First-principles data

TlRu(PO$_{4}$)$_{2}$ (R-3, No. 148); r2SCAN; ΔE$_{f}$ -1.80 eV/atom
La$_{2}$RhIr$_{3}$Sb$_{4}$ (P-4m2, No. 115); r2SCAN; DOS at the Fermi level 0.56 per eV per atom
Sc$_{6}$AgAuIn$_{4}$ (I4/mmm, No. 139); PET-MAD-S 1.6 (machine-learned potential); G$_{Hill}$ 30.52 GPa; aggregate Young's modulus Y (VRH) 79.96 GPa; stiffness matrix element C11 114.8 GPa; stiffness matrix element C12 27.73 GPa; stiffness matrix element C13 64.75 GPa; stiffness matrix element C33 88.64 GPa
CdZn6S7 (R3m), +3.6% shear strain between [11-20] and [0001]; PBEsol; minimum optical phonon frequency ω$_{min}$ at the Γ point (imaginary modes negative) 30.80 cm^-1
Co$_{3}$MnS$_{4}$ (P-43m, No. 215); r2SCAN; asymmetry parameter of the electric field gradient at S 0.00; modulus of the sulfur nuclear quadrupole coupling e²Qq/h 2.37 MHz; highest nuclear quadrupole resonance frequency of sulfur 1.19 MHz
CaAg$_{6}$Ga$_{2}$ (P4/mmm, No. 123); r2SCAN; optical reflectivity R at 450 nm 66 %; optical reflectivity R at 550 nm 76 %; optical reflectivity R at 633 nm 79 %; optical reflectivity R at 650 nm 79 %
In$_{3}$GaSe$_{2}$S$_{2}$ (R3m, No. 160), under 6 GPa pressure; rVV10; average volume per atom 24.2 Å³ per atom
CoPdZrSi$_{2}$ (F222, No. 22); PET-OMat-S (machine-learned potential); ΔE$_{f}$ -0.77 eV/atom
Mn$_{7}$Fe (Fm-3m, No. 225), neutral missing Fe atom, supercell of 32 atoms; r2SCAN; N(E) within ~0.4 eV of E$_{F}$ 0.751 states/eV per atom; spin polarization near E$_{F}$ -55.74 %; total spin moment per cell 115.3 Bohr magnetons; maximum site-projected spin moment 3.801 Bohr magnetons
Mo$_{4}$GaGeC$_{2}$ (P-6m2, No. 187), (11-20) slab, 7.7 Å slab; r2SCAN+SOC; N(E) within ~0.2 eV of E$_{F}$ 0.554 states/eV per atom
Ga2S3 (I41md), -1% uniaxial strain along [001]; PBEsol; theoretical E$_{g}$^dir 2.466 eV; vs lab value: unstrained Ga2S3 (Cc): band gap 2.8 eV
PbZn2(BO3)2 (Pccn); r2SCAN; average volume per atom 13.4 Å³ per atom; vs lab value: volume 13.37 Å³/atom (290 K, diffraction)